* rock-salt NaCl (space group Fm-3m): PBE Poisson's ratio (Voigt–Reuss–Hill average) 0.250, speed of sound (longitudinal, polycrystalline) 4.511 km s⁻¹, transverse wave speed cT in a polycrystalline solid 2.605 km s⁻¹, Debye temperature derived from elastic moduli 301.9 K [measured: Poisson's ratio 0.25 (298 K), longitudinal speed of sound 4.556 km/s (B1 rock salt, 300 K, ultrasonic measurement on single crystals), transverse speed of sound 2630 m/s (halite), Debye temperature 320 K (from elastic constants)]